| formula | symmetry | case | functional | result | lab value |
|---|---|---|---|---|---|
| NbWCr2 | Fm-3m, no. 225 | - | MACE-MPA-0 (machine-learned potential) | bulk modulus 299 GPa | - |
| TiMnGa2 | P4/mmm, no. 123 | - | r2SCAN | mean Bader basin volume (Ti) 11.9 Å³; mean Bader basin volume (Mn) 12.7 Å³; mean Bader basin volume (Ga) 17.3 Å³ | - |
| Ca2PtAlO6 | P21/c | - | r2SCAN | elastic constant (C44) 110 GPa; elastic constant (C55) 91.5 GPa; elastic constant (C66) 80.2 GPa; elastic constant (C15) -6.7 GPa; elastic constant (C25) -9.1 GPa; elastic constant (C35) 13.7 GPa | - |
| Y3BiO7 | P-1 | electrons | r2SCAN + SOC | Seebeck coefficient at 600 K (doping 1e+18 per cm³) -562 μV/K; Seebeck coefficient at 600 K (doping 1e+19 per cm³) -365 μV/K; Seebeck coefficient at 600 K (doping 1e+20 per cm³) -181 μV/K; Seebeck coefficient at 600 K (doping 1e+21 per cm³) -54 μV/K | - |
| Mn2Cl3F | C2/m, no. 12 | - | r2SCAN+U+rVV10 | formation energy -1.9 eV/atom | - |
| Ca2TeO5 | C2/c, no. 15 | - | r2SCAN + SOC | valence spin splitting 0.00 meV; valence spin splitting coefficient α 0.00 eV Å; conduction spin splitting 0.00 meV; conduction spin splitting coefficient α 0.00 eV Å | - |
| Ir8PdZnB6 | Pmmm, no. 47 | - | r2SCAN | plasma frequency 5.26 eV; rms Fermi velocity 5.65 ×10⁵ m/s; resistivity times mean free path 10.7 ×10⁻¹⁶ Ω m²; lowest plasma frequency 2.40 eV; highest plasma frequency 6.40 eV; resistivity times mean free path along best axis 7.43 ×10⁻¹⁶ Ω m² | - |
| ZnGa2GeN4 | I-42m, no. 121 | - | HSE06 | theoretical band gap 3.0 eV | ZnGa2GeN4 (alloy, P63mc): band gap = 3.02 eV |